Simulation summary

Formula; Space group; Functional; Result; experimental value
ordered SnTa0.5Nb0.5Te2; P-6m2, No. 187; r2SCAN+rVV10; "hull distance 112 meV/atom; atomization energy per atom 4.29 eV per atom; DOS at EF 0.49 per eV per atom; band value of the electronic specific heat coefficient 4.64 mJ/(mol K²); density 7.57 g/cc; formation enthalpy with spin-orbit coupling -0.275 eV per atom"; -
YB2C2; P4/mbm, No. 127; r²SCAN; "ΔSC 0.41 meV; relative variation of the superconducting energy gap Δ 31 %; London magnetic penetration depth 46 nm; coherence length 260 nm; electronic heat capacity coefficient renormalised by electron-phonon coupling 3.2 mJ/(K² mol of formula units); N(EF) for both spins 0.18 per eV per atom"; Sommerfeld coefficient = 3.15 mJ/(mol K²) (below 1.6 K, by heat capacity, on a textured polycrystal)
Al2Au8Mg; C2/m, No. 12; r²SCAN; "hull distance 15 meV/atom; atomization energy per atom 3.61 eV per atom; DOS at EF 0.21 per eV per atom; band value of the electronic specific heat coefficient 5.6 mJ/(mol K²); density 14.76 g/cc; formation enthalpy with spin-orbit coupling -0.328 eV per atom"; -
G-phase Ni16Mg6Si7; -; r²SCAN; "50 K vibrational entropy 26 J/(mol K); 100 K vibrational entropy 162 J/(mol K); 200 K vibrational entropy 473 J/(mol K); 298 K vibrational entropy 716 J/(mol K); 600 K vibrational entropy 1189 J/(mol K); 1000 K vibrational entropy 1552 J/(mol K)"; -